1. Rb$_{3}$Au$_{7}$ (Cmmm): r2SCAN least plasma energy over polarisations 2.51 eV, share of sunlight that a flat surface absorbs 56 %, plasmonic quality −ε1/ε2 at 633 nm 0.00, reflectance at 633 nm 33 %, transmittance of daylight through a film 10 nm thick 42 %, contrast of the reflectance between polarisations at 633 nm 26 points
2. TiAgAl2 (P4/mmm): PBEsol lowest optical phonon at the zone centre (negative if imaginary) 150.9 cm⁻¹, resistivity from phonons at 300 K (in the basal plane) 14.89 μΩ cm, resistivity from phonons at 300 K (along c) 9.537 μΩ cm, electron-phonon coupling constant λ 0.208, electrons' mean free path at 300 K 12.03 nm
3. W$_{2}$Si$_{3}$Ge (Amm2): SevenNet-0 (machine-learned potential) shear modulus (Hill average) 57.33 GPa, Young's modulus (Hill average) 156.4 GPa, Poisson's ratio (Hill average) 0.364, longitudinal speed of sound in a polycrystal 5.110 km/s, transverse speed of sound in a polycrystal 2.362 km/s, elastic Debye temperature 327.7 K
4. Ru$_{5}$Ir (R32): r2SCAN calculated band gap 0.0 eV
5. calcium thioaluminate (CaAl$_{2}$S$_{4}$) (I-4): r2SCAN electronic permittivity by r2SCAN 4.32
6. rhombohedral yttrium oxychloride: vdW-DF3-opt2 calculated band gap 4.2 eV
7. CsKS (P4/nmm): r2SCAN formation energy -1.2 eV per atom
8. epsilon-ZrH2 (I4/mmm): PBE volume 9 Å³ per atom; vs expt.: volume = 9.13 Å³/atom (diffraction)
9. La$_{3}$SnSe$_{3}$ (R3c): r²SCAN+rVV10 density 6.59 g/cm³, energy above competing phases 84 meV/atom, cohesive energy 5.37 eV/atom, states at Fermi level 0.47 per eV per atom
10. FeB-type TiSi (Pnma): PET-OMAD-S (machine-learned potential) shear modulus (Hill average) 96.71 GPa, Young's modulus (Hill average) 237.4 GPa, Poisson's ratio (Hill average) 0.227, longitudinal speed of sound in a polycrystal 7.939 km/s, transverse speed of sound in a polycrystal 4.717 km/s, elastic Debye temperature 637.6 K; vs expt.: Young's modulus = 214.84 GPa
11. KOs$_{2}$O$_{5}$(OH) (C2): a study of an altermagnet's splitting in HSE06 (with r²SCAN+rVV10's k-mesh correction) mean altermagnetic splitting in HSE06 0.064 eV
12. MgCu$_{2}$ (Fd-3m): r2SCAN magnetic moment 0.0 μB per atom
13. CdZnS$_{2}$ (I-42d): r²SCANh formation energy -0.9 eV per atom
14. Bi$_{4}$BrCl$_{3}$ (Cm): r²SCAN+rVV10 density 6.63 g/cm³, cohesive energy 2.67 eV/atom
15. NaCl-type barium sulfide, (001) face, 12.9 Å thin film: HSE06@PBE calculated band gap 3.1 eV; vs expt.: bulk BaS (Fm-3m): band gap = 4.0 eV
16. Li3AgBr4 (Pm-3m): PBEsol calculated band gap 1.0 eV
17. SbBO$_{3}$ (R3c): r2SCAN formation energy -1.9 eV per atom
18. CsP$_{4}$O$_{6}$Cl (P6/mmm): r²SCAN+rVV10 density 3.26 g/cm³, energy above competing phases 153 meV/atom, cohesive energy 4.53 eV/atom
19. fluorite-type lanthanum dihydride: PBEsol phonon-limited resistivity at 300 K 16 μΩ cm; vs expt.: resistivity = 30 μΩ cm (295 K)
20. TaNb$_{2}$Co$_{2}$Si$_{3}$ (Cmcm): PBE density 8.47 g/cm³, cohesive energy 6.42 eV/atom, states at Fermi level 0.66 per eV per atom
21. Na$_{2}$InBr$_{3}$ (P4/nmm): HSE06 calculated least direct gap 2.76 eV
22. AlMo$_{4}$S$_{8}$ (F-43m): r2SCAN (remark: the magnetic order is undecided) magnetic moment 0.1 μB per atom
23. LiVSiO5 (P21/m): r2SCAN density 3.06 g/cm³, energy above competing phases 46 meV/atom, cohesive energy 5.81 eV/atom
24. palladium hydride (PdH) (F-43m): r2SCAN logarithmic mean energy of the phonons that couple 24.3 meV, London penetration depth without defects in r2SCAN 31 nm, coherence length without defects in r2SCAN 4709 nm, product of λ and the phonons' mean square energy in r2SCAN 1819 meV²